The electron affinity is 107 kJ/mol for tin, 30 kJ/mol for yttrium, 295 kJ/mol for iodine, 325 kJ/mol for bromine, 42 kJ/mol for zirconium and 20 kJ/mol for gadolinium.